Simulation summary

At the r²SCAN level, LuAgMg2S4 (Cmmm) shows a shear modulus of elasticity of 36 GPa and a Young's modulus (Y) of 94 GPa.
According to r²SCAN, Nb5GaAs2 (I4/mcm) has a shear modulus of elasticity of 104 GPa, a Young's modulus (Y) of 264 GPa, a Poisson ratio (ν) of 0.27, a mass density of 8.58 g/cm^3, a bulk modulus −V(∂P/∂V) of 190 GPa and an elastic anisotropy (universal index) of 0.07.
According to r²SCAN, Cu3SiSeS3 (Cm) has a shear modulus of elasticity of 31.9 GPa, a Young's modulus (Y) of 85.1 GPa, a Poisson ratio (ν) of 0.33, a mass density of 4.51 g/cm^3, a bulk modulus −V(∂P/∂V) of 85.9 GPa and an elastic anisotropy (universal index) of 0.96.
As measured, LaAlO3 (R-3c) has a bulk modulus of 190 GPa. As measured, LaAlO3 (pseudocubic perovskite, R-3c) has a density of 6.51 g/cm³ (single crystal, 298 K). According to r²SCAN, LaAlO3 (P-1) has a shear modulus of elasticity of 46.2 GPa, a Young's modulus (Y) of 122 GPa, a Poisson ratio (ν) of 0.32, a mass density of 5.10 g/cm^3, a bulk modulus −V(∂P/∂V) of 105 GPa and an elastic anisotropy (universal index) of 0.81.
At the r²SCAN level, Pt2RhSn (P4/mmm) shows a shear modulus of elasticity of 91.9 GPa, a Young's modulus (Y) of 243 GPa, a Poisson ratio (ν) of 0.32, a mass density of 16 g/cm^3, a bulk modulus −V(∂P/∂V) of 225 GPa and an elastic anisotropy (universal index) of 0.12.
At the r²SCAN level, MgPtAu6 (I4/mmm) shows a shear modulus of elasticity of 27.8 GPa, a Young's modulus (Y) of 78.6 GPa, a Poisson ratio (ν) of 0.41, a mass density of 17 g/cm^3, a bulk modulus −V(∂P/∂V) of 147 GPa and an elastic anisotropy (universal index) of 0.41.
At the r2SCAN+rVV10 level, KSrCl3 (R-3) shows a shear modulus of elasticity of 6 GPa and a Young's modulus (Y) of 16 GPa.
At the r²SCAN level, YNi2Zn (Pmma) shows a shear modulus of elasticity of 49.3 GPa, a Young's modulus (Y) of 127 GPa, a Poisson ratio (ν) of 0.29, a mass density of 7.09 g/cm^3, a bulk modulus −V(∂P/∂V) of 98.8 GPa and an elastic anisotropy (universal index) of 1.1.
At the r²SCAN level, NdNiAl (P-62m) shows a shear modulus of elasticity of 37.4 GPa, a Young's modulus (Y) of 98.2 GPa, a Poisson ratio (ν) of 0.31, a mass density of 6.61 g/cm^3, a bulk modulus −V(∂P/∂V) of 86.5 GPa and an elastic anisotropy (universal index) of 0.38.
At the r²SCAN level, Sc4SiAsTe2 (P2/m) shows a shear modulus of elasticity of 49.8 GPa, a Young's modulus (Y) of 123 GPa, a Poisson ratio (ν) of 0.23, a mass density of 4.85 g/cm^3, a bulk modulus −V(∂P/∂V) of 75.8 GPa and an elastic anisotropy (universal index) of 0.40.
According to r²SCAN, SrZn(AsO4)(OH) (P212121) has a shear modulus of elasticity of 41.1 GPa, a Young's modulus (Y) of 105 GPa, a Poisson ratio (ν) of 0.27, a mass density of 4.79 g/cm^3, a bulk modulus −V(∂P/∂V) of 74.3 GPa and an elastic anisotropy (universal index) of 0.33.
According to r2SCAN+rVV10, Sr4Bi2S (Cmce) has a shear modulus of elasticity of 18.4 GPa, a Young's modulus (Y) of 46.6 GPa, a Poisson ratio (ν) of 0.27, a mass density of 5.07 g/cm^3, a bulk modulus −V(∂P/∂V) of 33.3 GPa and an elastic anisotropy (universal index) of 0.70.
According to r2SCAN+rVV10, C18H28FeN14O2Se2 (P-1) has a shear modulus of elasticity of 7.6 GPa, a Young's modulus (Y) of 19.8 GPa, a Poisson ratio (ν) of 0.31, a mass density of 1.84 g/cm^3, a bulk modulus −V(∂P/∂V) of 17.3 GPa and an elastic anisotropy (universal index) of 3.0.
At the r²SCAN level, TaCoRuGa (F-43m) shows a shear modulus of elasticity of 89.9 GPa, a Young's modulus (Y) of 239 GPa, a Poisson ratio (ν) of 0.33, a mass density of 12.3 g/cm^3, a bulk modulus −V(∂P/∂V) of 230 GPa and an elastic anisotropy (universal index) of 0.80.
At the r2SCAN+rVV10 level, KNaHgGe (P21/m) shows a shear modulus of elasticity of 9 GPa and a Young's modulus (Y) of 24 GPa.
At the r²SCAN level, CsCd4As3 (P4/mmm) shows a shear modulus of elasticity of 16 GPa and a Young's modulus (Y) of 41 GPa.
According to r²SCAN, SrIr2In5 (Immm) has a shear modulus of elasticity of 27.8 GPa, a Young's modulus (Y) of 73.7 GPa, a Poisson ratio (ν) of 0.33, a mass density of 9.27 g/cm^3, a bulk modulus −V(∂P/∂V) of 68.0 GPa and an elastic anisotropy (universal index) of 0.56.
According to r2SCAN+U, V2O3F3 (P1) has a shear modulus of elasticity of 46.9 GPa, a Young's modulus (Y) of 95.2 GPa, a Poisson ratio (ν) of 0.02, a mass density of 3.46 g/cm^3, a bulk modulus −V(∂P/∂V) of 25.9 GPa and an elastic anisotropy (universal index) of 2.0.
At the r²SCAN level, La2CdO4 (Pnma) shows a shear modulus of elasticity of 35 GPa and a Young's modulus (Y) of 95 GPa.
According to r²SCAN, Mn6TeO12 (R-3) has a shear modulus of elasticity of 80 GPa and a Young's modulus (Y) of 204 GPa.
According to r²SCAN, Nb2Ni3B2 (Cmmm) has a shear modulus of elasticity of 123 GPa, a Young's modulus (Y) of 316 GPa, a Poisson ratio (ν) of 0.28, a mass density of 8.22 g/cm^3, a bulk modulus −V(∂P/∂V) of 245 GPa and an elastic anisotropy (universal index) of 0.58.
At the r²SCAN level, Sr5V3O13 (P63/m) shows a shear modulus of elasticity of 32.1 GPa, a Young's modulus (Y) of 84.2 GPa, a Poisson ratio (ν) of 0.31, a mass density of 4.07 g/cm^3, a bulk modulus −V(∂P/∂V) of 73.3 GPa and an elastic anisotropy (universal index) of 0.17.
At the r²SCAN level, Nb2WRh (P4/mmm) shows a shear modulus of elasticity of 73.9 GPa, a Young's modulus (Y) of 201 GPa, a Poisson ratio (ν) of 0.36, a mass density of 12 g/cm^3, a bulk modulus −V(∂P/∂V) of 236 GPa and an elastic anisotropy (universal index) of 0.10.
According to r²SCAN, TaFe4Pd (F-43m) has a shear modulus of elasticity of 98.4 GPa, a Young's modulus (Y) of 253 GPa, a Poisson ratio (ν) of 0.29, a mass density of 10.8 g/cm^3, a bulk modulus −V(∂P/∂V) of 198 GPa and an elastic anisotropy (universal index) of 0.30.